Calculated properties

GGA-PBEsol predicts that trigonal Hf1 N3 Zr2 (space group #164) (at the lattice parameters of Zr<sub>2</sub>TiN<sub>3</sub>) has a DOS within ~0.2 eV of E<sub>F</sub> of 0.279 states/eV per atom, an isotropically averaged Drude plasma energy of 8.836 eV, a Drude ħω_p (ab-plane component) of 8.956 eV, a free-carrier plasma energy in the c direction of 8.591 eV, a directionally averaged resistivity–mean free path product of 6.861 10⁻¹⁶ Ω m² and a ρ<sub>0λ</sub> within the basal plane of 6.607 10⁻¹⁶ Ω m².
As measured, LuNi2 (Fd-3m) has a volume of 14.81 Å³/atom (diffraction). PET-OMAD-S (machine-learned potential) predicts that C15 LuNi<sub>2</sub> has a volume per atom of 14.2 Å3/atom.
r²SCAN predicts that tetragonal F4 Hf1 O1 Rb2 (space group #123) has a mass density of 4.53 g/cm^3, a formation energy with respect to competing phases of 10 meV per atom and a cohesive energy of 5.28 eV/atom.
GGA-PBE gives tetragonal Bi2 Cs1 Mn2 (space group #139) (remark: not the ground state) a ΔE<sub>f</sub> of 0.09 eV/atom.